Simulation summary

- perovskite AlTi3C, under uniaxial strain of +2.25% in the [110] direction: HSE06 atomic volume 14.4 Å3/atom
- CdHfO3 (R3), R3 order with 88% unlike pairs: r2SCAN atomic volume 12.9 Å3/atom
- rhombohedral BiScBa2O6 (R-3): mBEEF atomic volume 15.0 Å3/atom
- skutterudite RhSb3: r2SCAN atomic volume 25.2 Å3/atom [lab value: volume 24.59 Å³/atom (diffraction)]
- tetragonal NiPd2Ta (P4/mmm), under biaxial strain of -3.6% in the (001) plane: r2SCAN atomic volume 13.8 Å3/atom
- YInGe2O7 (C2), -1% biaxial strain in the (001) plane: PET-OMAD-S (machine-learned potential) atomic volume 13.3 Å3/atom
- trigonal Pu2H2Br3Cl (P3m1): r2SCAN+rVV10 atomic volume 22.8 Å3/atom
- C7H9NO (Pc): r2SCAN+rVV10 atomic volume 8.4 Å3/atom [lab value: volume 8.97 Å³/atom (105 K, diffraction)]
- orthorhombic CsSbPoO6 (Imma): r2SCAN atomic volume 16.1 Å3/atom
- rhombohedral IrBa3KO6 (R-3c): r2SCAN atomic volume 16.9 Å3/atom
- monoclinic PtTa5 (C2/m), under biaxial strain of +0.75% in the (100) plane: optB88-vdW atomic volume 17.7 Å3/atom
- orthorhombic C5H7BrO2 (P2_12_12_1): r2SCAN+rVV10 atomic volume 9.7 Å3/atom [lab value: volume 10.23 Å³/atom (100 K, diffraction)]
- rhombohedral Ti2Hf2N3 (R-3m): r2SCAN atomic volume 12.0 Å3/atom
- rhombohedral ordered Sn0.5Ge0.5Te (R3m): HSEsol atomic volume 28.9 Å3/atom
- monoclinic GaCdCuS3 (Cm): HSE06 atomic volume 21.0 Å3/atom
- triclinic Ca3Cm2Sb3O14 (P-1): r2SCAN atomic volume 13.2 Å3/atom
- Ba3Se2Te (P-3m1): PBEsol+D3 atomic volume 36.7 Å3/atom
- Sc5Ge2.25Sn0.75 (P63/mcm), random alloy: r2SCAN atomic volume 20.9 Å3/atom
- hexagonal ordered Hf0.5Zr0.5CuGa (P-6m2), superlattice period 2 + 2: MACE-MPA-0 (machine-learned potential) atomic volume 16.4 Å3/atom
- orthorhombic CrV6Ge (Amm2): r2SCAN atomic volume 13.0 Å3/atom
- trigonal Pb3Co2La9 (P-3m1): r2SCAN atomic volume 31.1 Å3/atom
- tetragonal CdAg2GeTe4 (I-42m): LDA atomic volume 30.9 Å3/atom
- Hf6Fe5Ir (Cmmm): r2SCAN atomic volume 15.9 Å3/atom
- ZnGa3Al4 (P4/mmm): r2SCAN atomic volume 16.2 Å3/atom
- tetragonal CeCm4O10 (I4/mmm): r2SCAN atomic volume 13.3 Å3/atom
- orthorhombic RbTe (Pbam), under uniaxial strain of +1.6% in the [100] direction: r2SCAN atomic volume 40.7 Å3/atom
- Mg3CoCr8F48 (P-1): r2SCAN+U+rVV10 atomic volume 11.7 Å3/atom
- tetragonal Ti2Na2As2O (I4/mmm): r2SCANh atomic volume 17.9 Å3/atom
- rhombohedral Ir3Ti (R-3m): PET-OMAD-S (machine-learned potential) atomic volume 14.1 Å3/atom [lab value: Ir3Ti (Pm-3m): volume 14.36 Å³/atom (diffraction)]
- β-NbBiO4: r2SCAN atomic volume 13.8 Å3/atom [lab value: volume 13.55 Å³/atom (diffraction)]
- cubic Al2Mo3C (P4_132), under biaxial strain of -1.5% in the (110) plane: PBEsol atomic volume 13.0 Å3/atom
- trigonal ZnAg6Sr2 (P-3m1): r2SCAN atomic volume 22.1 Å3/atom